Calculated properties

formula, space group, theory, remark, result, measured
lanthanum cobalt oxyphosphide (LaCoPO), "P4/nmm, No. 129", r2SCAN, the magnetic order is undecided, largest site-resolved magnetic moment 0.63 μ_B; saturation magnetization 0.10 T; abs((N_↑ − N_↓)/(N_↑ + N_↓)) at EF 35 %; energy by which FM order is favored over the best competing order 0.0 meV per magnetic atom, "ordered moment 0.295 μB (powder, for Co, dc magnetisation in the ferromagnetic phase), saturation moment per atom 0.075 μB (1111-type tetragonal, powder, 5 K, SQUID dc magnetization)"
Fe₆SbSr, "P-1, No. 2", r2SCAN, the magnetic order is undecided, largest site-resolved magnetic moment 2.90 μ_B; abs((N_↑ − N_↓)/(N_↑ + N_↓)) at EF 65 %; energy by which FM order is favored over the best competing order 0.0 meV per magnetic atom, -
As₂KMn₂NaO₂Ti, "I4mm, No. 107", r2SCAN, -, largest site-resolved magnetic moment 3.75 μ_B; saturation magnetization 0.00 T; energy by which FM order is favored over the best competing order -492.4 meV per magnetic atom, -
NiSb3O6, P-1, r2SCAN+U+rVV10, -, largest site-resolved magnetic moment 1.70 μ_B; saturation magnetization 0.00 T; energy by which FM order is favored over the best competing order -2 meV per magnetic atom, -
NbS₃V, "P-1, No. 2", r2SCAN+rVV10, -, largest site-resolved magnetic moment 1.85 μ_B; saturation magnetization 0.00 T; abs((N_↑ − N_↓)/(N_↑ + N_↓)) at EF 0.00 %; energy by which FM order is favored over the best competing order -5 meV per magnetic atom, -
B₅CoFe₄Y₅, "P4/n, No. 85", r2SCAN, the magnetic order is undecided, largest site-resolved magnetic moment 1.68 μ_B; saturation magnetization 0.31 T; abs((N_↑ − N_↓)/(N_↑ + N_↓)) at EF 30 %; energy by which FM order is favored over the best competing order 3 meV per magnetic atom, -
OsOBr2, Immm, r2SCAN+rVV10, -, largest site-resolved magnetic moment 0.34 μ_B; saturation magnetization 0.00 T; energy by which FM order is favored over the best competing order -44 meV per magnetic atom, -
BaLaS₄Ti, "P4/nmm, No. 129", HSE06, -, largest site-resolved magnetic moment 0.75 μ_B; saturation magnetization 0.00 T; energy by which FM order is favored over the best competing order -20 meV per magnetic atom, -
B₂Mn₂Y, "I4/mmm, No. 139", r2SCAN, -, largest site-resolved magnetic moment 2.94 μ_B; saturation magnetization 0.00 T; abs((N_↑ − N_↓)/(N_↑ + N_↓)) at EF 0.00 %; energy by which FM order is favored over the best competing order -69 meV per magnetic atom, -
KMnW2O8, P-1, r2SCAN+U, the magnetic order is undecided, largest site-resolved magnetic moment 3.34 μ_B; saturation magnetization 0.25 T; energy by which FM order is favored over the best competing order 0.0 meV per magnetic atom, -
GaHfIr, "P-62m, No. 189", r2SCAN, the magnetic order is undecided, largest site-resolved magnetic moment 0.18 μ_B; saturation magnetization 0.02 T; abs((N_↑ − N_↓)/(N_↑ + N_↓)) at EF 46 %; energy by which FM order is favored over the best competing order 2 meV per magnetic atom, -
RbCuCoO2, P21, r2SCAN+U, the magnetic order is undecided, largest site-resolved magnetic moment 2.47 μ_B; saturation magnetization 0.05 T; energy by which FM order is favored over the best competing order -56 meV per magnetic atom, -
Al₁₆MnVW₆Zn₈, "Pm, No. 6", r2SCAN+rVV10, the magnetic order is undecided, largest site-resolved magnetic moment 3.05 μ_B; saturation magnetization 0.06 T; abs((N_↑ − N_↓)/(N_↑ + N_↓)) at EF 28 %; energy by which FM order is favored over the best competing order 1 meV per magnetic atom, -
BiO₆RuSr, "P312, No. 149", r2SCAN, -, largest site-resolved magnetic moment 1.46 μ_B; saturation magnetization 0.00 T; energy by which FM order is favored over the best competing order -60 meV per magnetic atom, -
copper metavanadate (CuV₂O₆), "P-1, No. 2", r2SCANh, the magnetic order is undecided, largest site-resolved magnetic moment 0.72 μ_B; saturation magnetization 0.11 T; energy by which FM order is favored over the best competing order 0.0 meV per magnetic atom, "ordered moment 0.72 μB (triclinic, for Cu, 0 K, powder neutron diffraction with NMR extrapolation)"
FeGe₂MgO₆, "C2/c, No. 15", r2SCAN+U, -, largest site-resolved magnetic moment 3.46 μ_B; saturation magnetization 0.00 T; energy by which FM order is favored over the best competing order -2 meV per magnetic atom, -